AlGaN2(0001) contacted by VB2 by r2SCAN with HSE06 band edges (remark: this method failed its lab check) -> electron barrier height 2.10 eV, hole barrier height 2.09 eV
LiAg3 [I4/mmm] by phonons alone in r2SCAN, at 300 K -> electron mean free path λ at room temperature (r2SCAN) 27.3 nm
inverse spinel dimagnesium titanate [Imma, no. 74] by r²SCAN -> EFG V_zz (Ti) -5.88 ×10²¹ V/m², Ti-site field-gradient asymmetry parameter 0.36, Ti NQCC (absolute value) 35.1 MHz, highest-frequency Ti NQR line 7.43 MHz
Sr2PdSn6 [P-3m1, no. 164] by r²SCAN -> average volume per atom 27.0 Å3/atom
VPt8Ga2 [C2/m, no. 12] by r²SCAN -> V 3d PDOS at E_F (states/eV/V atom) 1.28, Pt 5d PDOS at E_F (states/eV/Pt atom) 0.79, Ga 4s PDOS at E_F (states/eV/Ga atom) 0.079, Ga 4p PDOS at E_F (states/eV/Ga atom) 0.23
BaSn5 [P6/mmm, no. 191] by RPBE -> longitudinal acoustic velocity (v_L) 2.77 km/s, transverse acoustic velocity 1.42 km/s, Debye temperature (Θ_D) 147 K [measured: Debye temperature 182 K (roughly, from the low-temperature heat capacity, on a single crystal)]
CuMgPt2O6 [Cmmm, no. 65] by r2SCAN+U -> total magnetic moment per atom 0.00 μB/atom
Cs4RbNaSb2 [P-6m2, no. 187] by r2SCAN+rVV10 -> hole effective mass in the ab plane 2.6 m₀, hole effective mass along [001] 8.1 m₀
Al3.75Ni0.25C3 [R-3m, no. 166], random mixed crystal by r²SCAN -> average volume per atom 11.4 Å3/atom
Cs4Bi2CuCl12 [C2/m] by r2SCAN+U+rVV10 -> T_MF 66 K, Curie-Weiss temperature θ_CW -65 K, magnon bandwidth W 35 meV, largest spin-wave velocity 38 km/s
tetragonal yttrium orthoniobate, (112) surface plane, O-terminated, with 2 O beneath by r²SCAN -> surface energy σ 1.19 J m⁻²
KHoS2(10-11) deposited on cubic La2O3(110) by r2SCAN+rVV10 with HSE06 band edges (remark: 4f levels left out) -> valence band lineup (KHoS2 measured from La2O3) 1.48 eV, conduction band lineup (KHoS2 measured from La2O3) -0.246 eV
Na4OIBr [I4mm, no. 107] by r²SCAN -> avg. Bader vol. (Na) 9.7 Å3, avg. Bader vol. (O) 21.6 Å3, avg. Bader vol. (I) 54.1 Å3, avg. Bader vol. (Br) 46.6 Å3
ZnP2S6 [C2/c, no. 15], point defect F_S, at (0.11, 0.09, 0.59), Wyckoff 8f, defect E_form minimized over allowed chemical potentials by r2SCAN with HSE06 band edges -> formation energy at the VBM for charge state +1 -0.62 eV, formation energy at the VBM for charge state 0 1.40 eV, formation energy at the VBM for charge state -1 2.97 eV
Ca3Au4Al2 [C2/m] by r²SCAN -> E_form -0.77 eV/atom
NaPt(SO4)2 [C2/m, no. 12] by r²SCAN -> AFM ordering temperature (T_N) 8.9 K, T_MF 26 K, Curie-Weiss temperature θ_CW -39 K, magnon bandwidth W 17 meV, largest spin-wave velocity 11 km/s, slowest magnon speed 0.38 km/s
ML WSSe (Se side down)/In(101) by r2SCAN+rVV10 -> energy per unit area to separate the interface into unrelaxed slabs 0.392 J m⁻², sheet-to-surface distance 3.35 Å, contact work function 3.90 eV, change in E_vac after adding the 2D layer 0.788 eV
Sr3Pd2Au2Si4 [Immm, no. 71] by r²SCAN -> G-modulus 37.1 GPa, Young's modulus 96.9 GPa, Poisson's coefficient ν 0.31, crystal density 6.89 g/cm^3, hydrostatic bulk modulus 81.4 GPa, Ranganathan–Ostoja-Starzewski anisotropy index 0.19
Nb2Co2Ga [P4/mbm, no. 127] by r2SCAN with spin–orbit coupling -> orbital contribution to the Co magnetic moment with spins oriented along the c axis 0.039 μ_B, Nb orbital magnetic moment (spin quantization axis along a) 0.000 μ_B, Co orbital magnetic moment (spin quantization axis along a) 0.040 μ_B
TlCuSe [P63/mmc, no. 194] by GGA-PBEsol -> bulk modulus 50 GPa
PbAlPuO6 [P-31c, no. 163] by r²SCAN -> magnitude of the Pu spin magnetic moment with spin-orbit coupling 1.08 μ_B
Y2AuAl8 [P4/mmm, no. 123] by r²SCAN -> N(E_F) including spin-orbit coupling 0.35 per eV per atom
Sr3Te2S [I4/mmm, no. 139], point defect V_S by HSE (remark: further charges may be stable) -> ε(2+/1+) − E_v 1.35 eV, E_c − ε(2+/1+) 1.15 eV, ε(1+/0) − E_v 2.21 eV, E_c − ε(1+/0) 0.30 eV
Ba2Ni [C2/m, no. 12] by r2SCAN+rVV10 -> E_form 0.04 eV/atom